Experimental results

- Zn2SiO4 (willemite, R-3, hexagonal axes, Z = 18): unit cell volume (measured) 1565 Å³
- Ba3Ge2N2 (P21/m, 14 atoms per cell, diffraction): unit cell volume (measured) 361.6 Å³
- Pr2NiO4 (Cmce, 28 atoms per cell, diffraction): unit cell volume (measured) 368.4 Å³
- PuAl2 (MgCu2 type, Fd-3m, 24 atoms per cell): unit cell volume (measured) 481.9 Å³
- CsS (Immm, 8 atoms per cell): unit cell volume (measured) 351.7 Å³
- Sn3Pt2 (P63/mmc, Z = 2, diffraction): unit cell volume (measured) 210.8 Å³
- MnSbPd (F-43m, 12 atoms per cell, diffraction): unit cell volume (measured) 241.9 Å³
- TmAu (Pm-3m, Z = 1, diffraction): unit cell volume (measured) 43.47 Å³
- HfCuGeAs (P4/nmm, 8 atoms per cell, powder X-ray diffraction): unit cell volume (measured) 130.4 Å³
- Na3AgO2 (Ibam, 24 atoms per cell, diffraction): unit cell volume (measured) 353.7 Å³
- NiCo2O4 (spinel, Fd-3m, 56 atoms per cell): unit cell volume (measured) 533.4 Å³
- LaNb2FeClO7 (P4/mmm, Z = 1, powder X-ray diffraction): unit cell volume (measured) 178.5 Å³
- YRuO3 (Pnma, Z = 4, 300 K, synchrotron X-ray powder refinement): unit cell volume (measured) 229.2 Å³
- Be2SiO4 (R-3, hexagonal axes, Z = 18, 298 K, diffraction): unit cell volume (measured) 1103 Å³
- GdRh2Si2 (ThCr2Si2-type tetragonal, I4/mmm, Z = 2, powder X-ray diffraction): unit cell volume (measured) 163.1 Å³
- Sc3Ni11Ge4 (Sc3Ni11Si4 type, P63/mmc, Z = 2): unit cell volume (measured) 486.8 Å³
- Ca5Si3 (I4/mcm, Z = 4, diffraction): unit cell volume (measured) 868.1 Å³
- Na3GaP2O8 (P-1, 56 atoms per cell, 293 K, diffraction): unit cell volume (measured) 683.4 Å³
- Mo3Ir (Cr3Si type, Pm-3n, 8 atoms per cell): unit cell volume (measured) 122.9 Å³
- C13H9BrO (P-1, Z = 2, 100 K, diffraction): unit cell volume (measured) 526.6 Å³
- Au6Hg5 (aurihydrargyrumite, P63/mcm, Z = 2, powder XRD): unit cell volume (measured) 430.4 Å³
- As2O3 (arsenolite, Fd-3m, Z = 16): unit cell volume (measured) 1353 Å³
- Eu4As2O (I4/mmm, Z = 2): unit cell volume (measured) 371.9 Å³
- Ti4Co2O (Fd-3m, Z = 16, 295 K, powder XRD): unit cell volume (measured) 1444 Å³